First-principles data

1. Ac2NiO4 (space group P4/nmm): r2SCAN+U+rVV10 largest atomic moment 1.59 μB, magnetisation 0.00 T, lead of parallel spins over the best other order -69 meV per magnetic atom
2. AcMnSi (space group I4_1md): r²SCAN largest atomic moment 3.85 μB, magnetisation 0.00 T, lead of parallel spins over the best other order -21 meV per magnetic atom
3. Sc2ZrAs (space group I-4): r²SCAN (remark: the magnetic order is undecided) largest atomic moment 0.24 μB, magnetisation 0.11 T, size of the spin polarisation at Fermi level 18 %, lead of parallel spins over the best other order 2 meV per magnetic atom
4. sodium iron double molybdate (NaFeMo2O8) (space group C2/m): r2SCAN+U largest atomic moment 4.02 μB, magnetisation 0.00 T, lead of parallel spins over the best other order -4 meV per magnetic atom
5. Be2CrNi4V (space group P4/mmm): r²SCAN largest atomic moment 2.18 μB, magnetisation 0.23 T, size of the spin polarisation at Fermi level 11 %
6. AcNaO6Tc2 (space group R32): r2SCAN+rVV10 largest atomic moment 1.46 μB, magnetisation 0.00 T, lead of parallel spins over the best other order -372 meV per magnetic atom
7. Ga6HfMn6 (space group Amm2): r²SCAN largest atomic moment 3.23 μB, magnetisation 0.00 T, size of the spin polarisation at Fermi level 0.0 %, lead of parallel spins over the best other order -99.2 meV per magnetic atom
8. Fe5O12Si3 (space group R-3c): r2SCAN+U (remark: the magnetic order is undecided) largest atomic moment 4.06 μB, magnetisation 0.52 T, lead of parallel spins over the best other order -3 meV per magnetic atom
9. Mn2RbSSb (space group I4mm): r²SCAN largest atomic moment 3.97 μB, magnetisation 0.00 T, lead of parallel spins over the best other order -395 meV per magnetic atom
10. YRu2O6 (space group P-31m): r²SCAN largest atomic moment 1.34 μB, magnetisation 0.00 T, lead of parallel spins over the best other order -13 meV per magnetic atom
11. Ba7HgTe6 (space group C2/m): GGA-PBE largest atomic moment 0.23 μB, magnetisation 0.03 T, size of the spin polarisation at Fermi level 63 %, lead of parallel spins over the best other order 1 meV per magnetic atom
12. B4CrSc (space group P6/mmm): r²SCAN largest atomic moment 1.90 μB, magnetisation 0.00 T, size of the spin polarisation at Fermi level 0.0 %, lead of parallel spins over the best other order -73.1 meV per magnetic atom
13. GaO4V2 (space group I4_1md): r2SCAN+U largest atomic moment 1.82 μB, magnetisation 0.00 T
14. AsCsMn2S (space group Cmcm): r²SCAN largest atomic moment 3.96 μB, magnetisation 0.00 T, lead of parallel spins over the best other order -443 meV per magnetic atom
15. CrP2W (space group P6_3/mmc): r²SCAN largest atomic moment 2.56 μB, magnetisation 0.00 T, size of the spin polarisation at Fermi level 0.0 %, lead of parallel spins over the best other order -182 meV per magnetic atom
16. Ba2Co2O5 (space group Pmn2_1): r2SCAN+U largest atomic moment 2.65 μB, magnetisation 0.00 T, lead of parallel spins over the best other order -169 meV per magnetic atom
17. Co2NiS2 (space group C2): r²SCAN largest atomic moment 1.14 μB, magnetisation 0.00 T, size of the spin polarisation at Fermi level 0.0 %, lead of parallel spins over the best other order -50.2 meV per magnetic atom
18. TlYb3 (space group Pm-3m): r²SCAN largest atomic moment 0.19 μB, magnetisation 0.07 T, size of the spin polarisation at Fermi level 67 %, lead of parallel spins over the best other order 4 meV per magnetic atom
19. MnNbW8 (space group R3m): r²SCAN largest atomic moment 3.10 μB, magnetisation 0.00 T, size of the spin polarisation at Fermi level 0.0 %, lead of parallel spins over the best other order -19 meV per magnetic atom
20. As4Ba2Be3Fe (space group P4/nmm): r²SCAN largest atomic moment 2.85 μB, magnetisation 0.00 T, size of the spin polarisation at Fermi level 0.0 %, lead of parallel spins over the best other order -256 meV per magnetic atom
21. LiMnO2 (space group C2/c): r²SCAN largest atomic moment 3.21 μB, magnetisation 0.00 T, lead of parallel spins over the best other order -50 meV per magnetic atom [measured: LiMnO2 (Pmmn): ordered moment 3.69 μB (for Mn, at 11 K, by neutron diffraction, on a powder)]
22. As2Cu5GaMn2 (space group I4/mmm): r2SCAN+rVV10 largest atomic moment 3.83 μB, magnetisation 0.00 T, size of the spin polarisation at Fermi level 0.0 %, lead of parallel spins over the best other order -131 meV per magnetic atom
23. CuF6MnRb (space group C2/c): r2SCAN+rVV10 largest atomic moment 3.17 μB, magnetisation 0.00 T, lead of parallel spins over the best other order -40 meV per magnetic atom
24. BaHoMn2O6 (space group P4/mmm): r²SCAN (remark: 4f moments left out) largest atomic moment 2.92 μB, magnetisation 0.72 T, size of the spin polarisation at Fermi level 100 %, lead of parallel spins over the best other order 13 meV per magnetic atom